According to HSE06, 2H-strontium nickelate has a density of 5.430 g/cm³, a mean distance to the nearest neighbour of 2.016 Å, a lattice constant a of 5.385 Å, a lattice constant c of 4.732 Å and a mean distance from Sr to its 12 nearest neighbours of 2.802 Å. Experiment gives SrNiO3 (P63/mmc) a = 5.354, c = 4.856 Å (powder X-ray diffraction).
At the r2SCAN level, Al₄As₂InP₃ (#119) shows a lowest optical phonon at the zone centre (negative if imaginary) of 59.42 cm⁻¹.
According to r²SCAN+rVV10, orthorhombic Ru₄Si₃(001) on top of body-centered tetragonal In(001) has a work of separation of 2.38 J/m², a shortest distance across of 2.70 Å and a contact potential of 0.502 eV.
At the HSE06 level, AgFe2Mo3O12 (P-1) shows a theoretical least direct gap of 1.19 eV.
According to r²SCAN+rVV10, antifluorite Ir₂P(111) on top of fcc Cu(111), fit 3 has a work of separation of 3.25 J/m², a shortest distance across of 2.40 Å and a contact potential of 0.0600 eV.
According to r2SCAN, In₃MgPd₁₂ (#123) has a reflectance (450 nm) of 61 %, a reflectance (550 nm) of 66 %, a reflectance (633 nm) of 64 % and a reflectance (650 nm) of 64 %.
At the r²SCAN+U level, Cl₄CrLi (#74) (T/K = 300) shows a lattice thermal conductivity (a) of 5.2 W/(m K), a lattice thermal conductivity (b) of 1.3 W/(m K) and a lattice thermal conductivity (c) of 1.3 W/(m K).
According to r2SCAN, a Zr₂Si/SiGe(110) Schottky contact has an interface energy of 0.76 J/m².
According to r²SCAN with HSE06 band edges, the point defect Al_Hf in ordered Hf₀.₂₅Zr₀.₇₅O₂ (#1) has a zero phonon line (electron capture at charge 0) of 4.43 eV, a relaxation energy (electron capture at charge 0) of 1.20 eV, a mean phonon energy (electron capture at charge 0) of 56 meV, a lower bound on the Huang Rhys factor (electron capture at charge 0) of 21.2 and an emission peak if radiative (electron capture at charge 0) of 3.23 eV.
According to r²SCAN+rVV10, GaMnNiPd (#119) has a net moment of 1.12 μB per atom.
At the HSE06 level, Zr11VO24 (Pmm2) shows a theoretical band gap of 3.09 eV.
At the r²SCAN+rVV10 level, a Pb(111)/HfO₂(110) (polar orthorhombic hafnia structure) stack shows a spacing of 2.62 Å.
At the r2SCAN level, YPd4Ga8 (I4/mmm) shows an absorption of a small sphere in water (400 to 700 nm) of 15 μm²/μm³ and an absorption of a small sphere in water (700 to 1350 nm) of 4.3 μm²/μm³.
At the AM05 level, ordered Al₂Se₂.₅S₀.₅ (#1) shows an energy of formation of -0.81 eV per atom.
According to HSE06, C5H8BF3N2 (P21/m) has a theoretical least direct gap of 5.17 eV and a theoretical band gap with spin-orbit coupling of 5.17 eV.
According to GW (G0W0 from r²SCAN), neodymium hafnium oxide pyrochlore (remark: 4f levels left out) has a theoretical band gap of 6.04 eV. In experiments on it, the band gap is 5.0 eV (single crystal, ultraviolet absorption).